Calculated properties

Task: estimate the HSE result for CoAs2O6 (#162).
Answer: average volume per atom 9.9 A^3/atom

Task: estimate the r2SCAN+U result for TlCeIn2I6 (R3).
Answer: average volume per atom 48.3 A^3/atom

Task: estimate the GGA-PBEsol result for CuAlTiSe4 (I-4).
Answer: average volume per atom 23.3 A^3/atom

Task: estimate the r²SCAN result for PrCoGe (#129) (without spin polarization).
Answer: average volume per atom 20.0 A^3/atom
Measurements on PrCoGe (P4/nmm) find a volume of 19.67 Å³/atom (diffraction).

Task: estimate the GGA-PBEsol result for Ca3As2P (#189) (+1.5% [0001] uniaxial strain).
Answer: average volume per atom 24.9 A^3/atom

Q: What does r2SCAN+rVV10 give for NbRu5RhAl5 (#119)?
A: The average volume per atom is 13.6 A^3/atom.

Q: What does PET-OMat-S (machine-learned potential) give for Fe3AlNi2 (P3m1)?
A: The average volume per atom is 11.1 A^3/atom.

Q: What does r2SCAN+rVV10 give for LiSbAt4 (C2/m)?
A: The average volume per atom is 38.7 A^3/atom.